Calculations on the Ga 2p3/2 core level of CaGa3Al (I4mm) with HSE06 yield a Fermi-referenced E_B of 1113.70 eV.
Calculations on hole carriers in tetragonal Y₄Si₂O₇S₃ (I4₁/amd) with HSE06 yield a 600 K Seebeck coefficient when doped to 1e+18 carriers per cubic centimeter of 657 μV K⁻¹, a 600 K Seebeck coefficient when doped to 1e+19 carriers per cubic centimeter of 459 μV K⁻¹ and a 600 K Seebeck coefficient when doped to 1e+20 carriers per cubic centimeter of 267 μV K⁻¹.
Calculations on Cs5USe5 (C2/m) with r2SCAN+rVV10 yield an E_hull of 65 meV atom⁻¹, a cohesive energy of 3.51 eV/atom, a mass per unit volume of 5.00 g cm⁻³ and a ΔE_f with SOC of -1.387 eV/atom.
Calculations on tetragonal GaAgTe₂ (P4̄m2) with r2SCAN+rVV10 yield an avg. Bader charge (Ag) of 0.13 e, an avg. Bader charge (Ga) of 0.72 e and an avg. Bader charge (Te) of -0.42 e.
Calculations on orthorhombic AuRbS (Cmcm) with r2SCAN yield an atomic volume of 30.3 Å3/atom. In the lab, AuRbS (Cmcm) shows a volume of 29.63 Å³/atom (diffraction).
With r2SCAN+D3(BJ)-ATM, we obtain for trigonal SnZrHf₂Se₈ (P3m1) a theoretical smallest valence-to-conduction band gap at the same k-point of 1.347 eV.
Calculations on monoclinic CdPb₅S₆ (C2/m) with r2SCAN yield a theoretical smallest valence-to-conduction band gap at the same k-point of 1.207 eV.
Calculations on monoclinic Sc₃BiS₆ (P2₁/m) (evaluated at temperature T = 300 K) with r2SCAN yield a median mean free path of heat carriers of 5.3 nm, a median speed of heat-carrying phonons of 1.9 km/s and a κ-weighted median phonon relaxation time of 2.8 ps.
Calculations on BiSCl (P21/m) with HSE06+D3 (remark: without LO-TO splitting) yield a maximum zone-center phonon frequency (no LO-TO splitting) of 287 1/cm.
Calculations on a Ge atom occupying an As lattice site (Ge_{As}) in monoclinic As₂Se₃ (Wyck. 4e, frac. coords [0.37, 0.2, 0.76]) with r2SCAN+rVV10 with HSE06 band edges yield a luminescence band width at 300 K for capture of an electron by the defect with charge 0 of 0.38 eV.
With HSE06+D3, we obtain for tetragonal ZnHgSe₂ (I4̄2d) an E_form of -0.55 eV/atom.
With r2SCAN+rVV10 with HSE06 band edges, we obtain for Mg on Na's site in Na3NdSc2Te6 (C2/m) (site 2a at 0 0 0) (remark: 4f levels left out) a (+/0) thermodynamic transition level above the valence band edge of 1.49 eV and a (+/0) thermodynamic transition level below the conduction band edge of 0.03 eV.
With HSE06, we obtain for a neutral Ag-on-Pd antisite (Ag_{Pd}) (next to 2 Ag and 10 Pd) in orthorhombic AgPd₃ (Cmmm) (32-atom simulation cell) a density of electronic states g(E) within roughly 0.4 eV on either side of the Fermi level of 0.671 states/eV per atom.
With r2SCAN, we obtain for rhombohedral Ni₂FeLa (R3̄m) an electric field gradient V_zz at Ni of 4.88 ×10²¹ V/m², a (V_xx − V_yy)/V_zz at the Ni site of 0.00, a size of the Ni NMR quadrupolar coupling C_Q of 19.1 MHz and a highest nuclear quadrupole resonance frequency of nickel of 9.57 MHz.
Calculations on orthorhombic Al₂Cs₂Si₃O₁₀ (Fdd2) with r2SCAN shifted to the HSE06 gap yield a n (E ∥ a, λ = 589 nm) of 1.55, an index of refraction along b at a wavelength of 589 nm of 1.56 and a n (E ∥ c, λ = 589 nm) of 1.56.
Calculations on a single cobalt impurity atom in cubic Ti₇SiN₈ (Fm3̄m) with r2SCAN (remark: it replaces Si; with a chemical potential of 0.0 eV for the replaced atom) yield a ΔH_sol (elemental solute reference) of -0.89 eV.
With r2SCAN, we obtain for tetragonal Sn₂Ni₉V (P4/mmm) a density of states at the Fermi level with spin-orbit coupling of 0.39 per eV per atom.
With r2SCAN, we obtain for olivine-type Mg₂SiSe₄ (evaluated at temperature T = 300 K) an ω at 50% κ_ph accumulation (100 nm grains) of 54 1/cm and an ω at 90% κ_ph accumulation (100 nm grains) of 125 1/cm.
With r2SCAN, we obtain for orthorhombic PdAsO₄ (Pnc2) a Néel temperature T_N of 140 K, a T_MFA of 197 K, a Weiss constant θ of -90 K, an energy width of the spin-wave spectrum of 130 meV, a max. magnon speed of 59 km/s and a slowest magnon speed of 17 km/s.
With optB86b-vdW, we obtain for ZrTaW (Imma) an atomic volume of 19.2 Å3/atom.
With r2SCAN, we obtain for tetragonal Rh₂MgSc₃ (P4/mmm) an E_form of -0.73 eV/atom.
Calculations on orthorhombic Ag₂LiBr₂Cl (Cmc2₁) with HSE06 yield a theoretical minimum direct energy gap of 3.42 eV and a theoretical E_g^SOC of 3.38 eV.
Calculations on Cl in an interstitial position (Clᵢ) in melt-quenched amorphous O₀.₇₁₄₃Ta₀.₂₈₅₇ with HSE06 (remark: this method missed its lab check; a learned potential made the glass) yield a standard deviation over sites of the vertical charge transition level above the VBM, charge 0 to -1 of 0.18 eV and a standard deviation over sites of the vertical charge transition level above the VBM, charge -1 to 0 of 0.20 eV.
With PBEsol, we obtain for triclinic BeNa₂GeSe₃S (P1) (biaxially strained by -0.75% in the (001) plane) a static relative permittivity of 10.5.